Simulation summary

[r²SCAN+U] manganese tantalum molybdenum oxide MnTaMoO6 (space group P4_2nm) (remark: without LO-TO splitting): highest zone-center phonon = 847 cm-1
[r²SCAN shifted to the HSE06 gap + spin-orbit coupling] Bi3 Br2 O4 Rb1 (space group Amm2): onset of direct absorption at 1 per μm = 3.20 eV, calculated onset above band gap = 0.33 eV, onset of direct absorption at 10 per μm = 3.49 eV, direct absorption at 589 nm = 0.00 per μm, efficiency of an ideal solar cell 0.5 μm thick by direct absorption = 2.4 %
[r2SCAN] Pt1 Sb1 Si1 (space group P2_1/c): nearest neighbours (Pt–Si) = 2.41 Å, nearest neighbours (Si–Sb) = 2.61 Å
[r²SCAN+DMFT at 600 K with a fixed double counting] iron telluride FeTe2 (space group Pa-3), double counting: fixed, bands: r2scan, kelvin: 600: magnetic ions' share of the states at the poorer edge of the gap by DMFT, taken as 0 if there is no gap or a wide band sets it = 0.00 %
[r²SCAN+rVV10] zinc indium chromium sulfide Zn2InCrS5 (space group Cm): volume = 20 Å³/atom
[r2SCAN] Y3Ru intermetallic (space group Pnma): mean Bader charge (Y) = 1.03 e, mean Bader charge (Ru) = -3.09 e
[r2SCAN] BaCaPdSi3 (space group Fmmm): interband ε2 (0.5 eV) = 32, interband ε2 (0.75 eV) = 16, interband ε2 (1 eV) = 15, interband ε2 (1.25 eV) = 15, interband ε2 (1.5 eV) = 17, interband ε2 (2 eV) = 10
[PBEsol] tetragonal AgGaS2, -4.5% (001) biaxial strain: volume = 20 Å³/atom [experiment: unstrained AgGaS2 (I-42d): volume = 21.30 Å³/atom (diffraction)]
[r²SCAN+rVV10] cesium sodium tin iodide CsNaSnI6 (space group P312): electrons per atom (filled shells, Cs 5p) = 6.0, band centre from the valence band top (filled shells, Cs 5p) = -7.30 eV, electrons per atom (filled shells, Sn 5s) = 1.3, band centre from the valence band top (filled shells, Sn 5s) = -7.15 eV, electrons per atom (filled shells, Sn 5p) = 2.1, electrons per atom (filled shells, I 5p) = 5.4
[r²SCAN shifted to the HSE06 gap] Ag4CdGe2S7 (space group Cc): calculated onset above band gap = 0.11 eV, onset of direct absorption at 10 per μm = 2.94 eV, direct absorption at 589 nm = 3.2 per μm, efficiency of an ideal solar cell 0.5 μm thick by direct absorption = 22.0 %
[r2SCAN] La2RhZn7 (space group P-4m2): interband ε2 (0.5 eV) = 98, interband ε2 (0.75 eV) = 60, interband ε2 (1 eV) = 40, interband ε2 (1.25 eV) = 33, interband ε2 (1.5 eV) = 21, interband ε2 (2 eV) = 14
[r²SCAN+rVV10] cesium barium arsenide CsBaAs (space group Pnma): mean Bader charge (Cs) = 0.64 e, mean Bader charge (Ba) = 1.24 e, mean Bader charge (As) = -1.88 e